Simulation summary

Formula; Symmetry; Method; Remark; Result; experiment
LuCo2Al; Fm-3m; DFT-r2SCAN; -; "maximum on-site magnetic moment 1.10 μ_B; magnetisation μ_0M 0.00 T; magnitude of the spin polarisation P at the Fermi energy 0.0 %; magnetic energy difference ΔE = E_other − E_FM (lowest-energy other order) -48 meV per magnetic atom"; -
Ti₅As₃; P6₃/mcm, hexagonal; DFT-r2SCAN; the magnetic order is undecided; "maximum on-site magnetic moment 0.36 μ_B; magnetisation μ_0M 0.13 T; magnitude of the spin polarisation P at the Fermi energy 29 %; magnetic energy difference ΔE = E_other − E_FM (lowest-energy other order) 3 meV per magnetic atom"; -
GdTiSbO₆; P312, trigonal; r²SCAN+U; the magnetic order is undecided; "maximum on-site magnetic moment 6.88 μ_B; magnetisation μ_0M 0.71 T; magnetic energy difference ΔE = E_other − E_FM (lowest-energy other order) 0.0 meV per magnetic atom"; -
Fe₃Ir₂; P4/m, tetragonal; DFT-r2SCAN; -; "maximum on-site magnetic moment 3.38 μ_B; magnetisation μ_0M 2.01 T; magnitude of the spin polarisation P at the Fermi energy 57 %; magnetic energy difference ΔE = E_other − E_FM (lowest-energy other order) 17 meV per magnetic atom"; -
La₂MnVO₆; C2/m, monoclinic; r²SCAN+U; -; maximum on-site magnetic moment 4.09 μ_B; -
Y₂Co₂Ga; Immm, orthorhombic; DFT-r2SCAN; -; "maximum on-site magnetic moment 1.53 μ_B; magnetisation μ_0M 0.29 T; magnitude of the spin polarisation P at the Fermi energy 21 %; magnetic energy difference ΔE = E_other − E_FM (lowest-energy other order) 36 meV per magnetic atom"; -
La₂Ni₂I; C2/m, monoclinic; DFT-r2SCAN; -; "maximum on-site magnetic moment 0.09 μ_B; magnetisation μ_0M 0.02 T; magnitude of the spin polarisation P at the Fermi energy 4 %; magnetic energy difference ΔE = E_other − E_FM (lowest-energy other order) 1 meV per magnetic atom"; -
UTa₄C₅; P6₃/mmc, hexagonal; DFT-r2SCAN; the magnetic order is undecided; "maximum on-site magnetic moment 1.12 μ_B; magnetisation μ_0M 0.00 T; magnitude of the spin polarisation P at the Fermi energy 0.0 %; magnetic energy difference ΔE = E_other − E_FM (lowest-energy other order) -1 meV per magnetic atom"; -
Cs₂NaMnBr₆; I4/mmm, tetragonal; r²SCAN+U; -; "maximum on-site magnetic moment 4.07 μ_B; magnetisation μ_0M 0.14 T; magnitude of the spin polarisation P at the Fermi energy 100 %; magnetic energy difference ΔE = E_other − E_FM (lowest-energy other order) 13 meV per magnetic atom"; -
CsNiCrI₆; F-43m, cubic; r²SCAN+rVV10; -; "maximum on-site magnetic moment 3.47 μ_B; magnetisation μ_0M 0.18 T; magnitude of the spin polarisation P at the Fermi energy 1 %; magnetic energy difference ΔE = E_other − E_FM (lowest-energy other order) 27 meV per magnetic atom"; -
Rb₄Cu₄Br₁₁; P4/mmm, tetragonal; r²SCAN+rVV10; -; "maximum on-site magnetic moment 0.26 μ_B; magnetisation μ_0M 0.01 T; magnitude of the spin polarisation P at the Fermi energy 19 %; magnetic energy difference ΔE = E_other − E_FM (lowest-energy other order) 6 meV per magnetic atom"; -
Mn2MoGa; Fm-3m; DFT-PBEsol; -; "maximum on-site magnetic moment 0.60 μ_B; magnetisation μ_0M 0.23 T; magnitude of the spin polarisation P at the Fermi energy 80 %; magnetic energy difference ΔE = E_other − E_FM (lowest-energy other order) 20 meV per magnetic atom"; -
MnB₂O₄; C2/c, monoclinic; r²SCAN+U+rVV10; -; "maximum on-site magnetic moment 4.23 μ_B; magnetisation μ_0M 0.00 T; magnetic energy difference ΔE = E_other − E_FM (lowest-energy other order) -30 meV per magnetic atom"; -
NbRu; P4/mmm, tetragonal; DFT-r2SCAN; the magnetic order is undecided; "maximum on-site magnetic moment 0.36 μ_B; magnetisation μ_0M 0.15 T; magnitude of the spin polarisation P at the Fermi energy 35 %; magnetic energy difference ΔE = E_other − E_FM (lowest-energy other order) 6 meV per magnetic atom"; -
Eu₄N₃Cl; R-3m, rhombohedral; DFT-r2SCAN; the magnetic order is undecided; "maximum on-site magnetic moment 6.43 μ_B; magnetisation μ_0M 2.04 T; magnitude of the spin polarisation P at the Fermi energy 100 %; magnetic energy difference ΔE = E_other − E_FM (lowest-energy other order) 1 meV per magnetic atom"; -
Cs₃NiO₂; Pnnm, orthorhombic; r²SCAN+rVV10; the magnetic order is undecided; "maximum on-site magnetic moment 0.82 μ_B; magnetisation μ_0M 0.00 T; magnetic energy difference ΔE = E_other − E_FM (lowest-energy other order) -0.6 meV per magnetic atom"; -
NaFe2PN4; Pmn21; DFT-r2SCAN; -; "maximum on-site magnetic moment 3.42 μ_B; magnetisation μ_0M 0.00 T; magnetic energy difference ΔE = E_other − E_FM (lowest-energy other order) -431 meV per magnetic atom"; -
NaMn₂AsTe; P3m1, trigonal; r²SCAN+rVV10; -; "maximum on-site magnetic moment 4.18 μ_B; magnetisation μ_0M 0.00 T; magnetic energy difference ΔE = E_other − E_FM (lowest-energy other order) -269 meV per magnetic atom"; -
Cs₇Fe₂Cl₁₁; C2/m, monoclinic; r²SCAN+U+rVV10; -; "maximum on-site magnetic moment 3.57 μ_B; magnetisation μ_0M 0.00 T; magnetic energy difference ΔE = E_other − E_FM (lowest-energy other order) -1.1 meV per magnetic atom"; -
PbLa₂CuO₆; P2₁/c, monoclinic; DFT-r2SCAN; -; "maximum on-site magnetic moment 0.66 μ_B; magnetisation μ_0M 0.08 T; magnetic energy difference ΔE = E_other − E_FM (lowest-energy other order) 2 meV per magnetic atom"; -
CoRh₂Ir₂; P4/nmm, tetragonal; DFT-r2SCAN; -; "maximum on-site magnetic moment 2.08 μ_B; magnetisation μ_0M 0.00 T; magnitude of the spin polarisation P at the Fermi energy 0.0 %; magnetic energy difference ΔE = E_other − E_FM (lowest-energy other order) -39 meV per magnetic atom"; -
CuTaF8; C2/m; DFT-r2SCAN; the magnetic order is undecided; "maximum on-site magnetic moment 1.03 μ_B; magnetisation μ_0M 0.18 T; magnetic energy difference ΔE = E_other − E_FM (lowest-energy other order) 3 meV per magnetic atom"; -
Bi₂NiMnO₆ (bismuth nickel manganese oxide); C2/c, monoclinic; r²SCAN+U; -; "maximum on-site magnetic moment 2.73 μ_B; magnetisation μ_0M 0.50 T; magnetic energy difference ΔE = E_other − E_FM (lowest-energy other order) 13 meV per magnetic atom"; Bi2NiMnO6 (monoclinic rock-salt ordered double perovskite, C2): saturation moment per atom = 0.41 μB (ceramic, 5 K, SQUID magnetometry)
U₂Ni₂Bi; P4/mbm, tetragonal; DFT-r2SCAN; -; "maximum on-site magnetic moment 2.17 μ_B; magnetisation μ_0M 0.00 T; magnitude of the spin polarisation P at the Fermi energy 0.0 %; magnetic energy difference ΔE = E_other − E_FM (lowest-energy other order) -13 meV per magnetic atom"; -